DFT results

Compound; Space group; Case; experiment; Theory; Remark; Result
CuBS2; I-42d; -; -; r2SCAN meta-GGA; -; bulk modulus K 123 GPa
cubic SrF2 (110) deposited on fcc Al (110); -; -; -; r2SCAN+rVV10; "an idealized interface; this method failed its lab check"; "inverse areal capacitance of the interface with ions held fixed 1.3 m²/F; ΔEOT (frozen ions) 0.5 angstrom"
Cs(C2HO4)(C2H2O4)·2H2O(-121) slab; P-1, No. 2; top layer O, then O and H; -; r2SCAN+rVV10; -; surface energy σ 0.26 J m-2
La6NiAg2; P21/c; -; -; r2SCAN meta-GGA; -; "EFG tensor eigenvalue V_zz for Ni 4.83 ×10²¹ V/m²; Ni-site field-gradient asymmetry parameter 0.10; abs(C_Q) for Ni 18.9 MHz; highest Ni NQR frequency 9.47 MHz; EFG tensor eigenvalue V_zz for Ag 7.63 ×10²¹ V/m²; Ag-site field-gradient asymmetry parameter 0.57"
Mo3AlNi2; P3m1, No. 156; -; -; r2SCAN meta-GGA; -; frequency of the lowest Γ-point optical mode (negative values denote imaginary frequencies) -50.85 cm^-1
Fe2Rh3Zn; P4/mmm, No. 123; -; -; r2SCAN meta-GGA; -; electronic DOS at the Fermi energy 0.21 per eV per atom
Pt2NiGe; Fmmm; -; -; r2SCAN meta-GGA; -; "G-modulus 62.0 GPa; Young's modulus 170 GPa; lateral contraction ratio ν 0.37; ρ 15.6 g/cc; modulus of hydrostatic compression 211 GPa; elastic anisotropy index Aᵁ 0.69"
BaGaAlTe4; P4/nbm, No. 125; Ga-site Mg, optimal growth conditions for forming the defect; -; r2SCAN+rVV10 with HSE06 band edges; further charges may be stable; "formation energy (charge 0, Fermi level at VBM) 0.99 eV; formation energy (charge -1, Fermi level at VBM) 1.37 eV"
CdZn3Se4; P-4m2; S substituting for Se (next to 4 Zn), 1 in 16; CdZn3Se4 (alloy, F-43m): band gap = 2.46 eV (film, 15 K, photoluminescence); HSE06 hybrid DFT; -; "calculated maximum bandgap in the neighbourhood of the Fermi energy 2.043 eV; calculated electronic gap between occupied and empty levels 2.043 eV"
InGa3PAs3; R3m, No. 160; +3% uniaxial strain parallel to [1-100]; -; r2SCAN meta-GGA; -; volume per atom 23.9 Å³ per atom
Ag8Ga7AlO16(01-12) slab; R-3m, No. 166; -; -; r2SCAN meta-GGA; -; surface energy σ 0.83 J m-2
C13H15ClINO2; P-1, No. 2; -; -; r2SCAN+rVV10; -; "EFG tensor eigenvalue V_zz for N 2.50 ×10²¹ V/m²; N-site field-gradient asymmetry parameter 0.41; abs(C_Q) for N 1.24 MHz; highest N NQR frequency 1.05 MHz; EFG tensor eigenvalue V_zz for I 108 ×10²¹ V/m²; I-site field-gradient asymmetry parameter 0.09"
Mn3Pt12In; P4/mmm, No. 123; -; -; r2SCAN meta-GGA; -; calculated E_g 0.00 eV
Sn2Te3; P-3m1, No. 164; -; -; MACE-MPA-0 (machine-learned potential); doubtful: it includes the strain energy of another functional's geometry; formation energy per atom -0.21 eV atom⁻¹
Au3Bi; R-3m; -; -; r2SCAN meta-GGA; -; electronic DOS at the Fermi energy 0.37 per eV per atom
Rb4ZnP2; R-3m, No. 166; -; -; r2SCAN meta-GGA; -; frequency of the lowest Γ-point optical mode (negative values denote imaginary frequencies) 38.65 cm^-1
Mg2Mn2S3Te; R3m, No. 160; -; -; PET-OMat-S (machine-learned potential); -; "single-crystal elastic constant C44 13.72 GPa; Poisson's ratio (Hill) 0.347; polycrystalline longitudinal elastic wave velocity v_l 4.791 km s⁻¹; isotropic aggregate V_S 2.316 km s⁻¹; Debye temperature (elastic) 264.6 K"
La2Ni3CuGa4; P-4m2, No. 115; -; -; r2SCAN meta-GGA; -; "mean atoms-in-molecules (AIM) basin volume for La 21.2 Å³; mean atoms-in-molecules (AIM) basin volume for Ni 16.6 Å³; mean atoms-in-molecules (AIM) basin volume for Cu 15.6 Å³; mean atoms-in-molecules (AIM) basin volume for Ga 17.0 Å³"
Tl2SnSeS; P21/m, No. 11; -; -; r2SCAN+rVV10; -; "abs(C_Q) for S 11.3 MHz; highest S NQR frequency 5.64 MHz"
GaIrO4; P21/c, No. 14; -; -; r2SCAN meta-GGA; -; "Pugh's ductility index (B/G) 2.17; longitudinal speed of sound 6.61 km s⁻¹; shear wave velocity 3.53 km s⁻¹; average speed of sound 3.95 km s⁻¹; Debye temperature 539 K; lower limit of lattice thermal conductivity 1.6 W/m·K"
Pd2InF8; C2/m, No. 12; -; -; r2SCAN+rVV10; -; "mean Bader charge on palladium atoms 1.43 e; mean Bader charge on indium atoms 2.24 e; mean Bader charge on fluorine atoms -0.64 e"
PbTi2O5(010) slab; Pmmn, No. 59; top layer O, then Ti, O and PbO, from the bulk band edges; -; HSE06 hybrid DFT; -; conduction band minimum below the vacuum level 2.93 eV
Ca2Pd3Zn; R-3m, No. 166; -; -; r2SCAN meta-GGA; -; "optical reflectivity R at 450 nm 51 %; optical reflectivity R at 550 nm 56 %; optical reflectivity R at 633 nm 61 %; optical reflectivity R at 650 nm 63 %"
SrSn2Br6·5H2O; C2/c, No. 15; -; -; r2SCAN+rVV10; -; "pressure derivative of the band gap -68.8 meV/GPa; calculated slope of E_g versus the natural logarithm of volume 1.30 eV; calculated dE_g^dir/d ln V 0.78 eV; modulus of hydrostatic compression 18.8 GPa"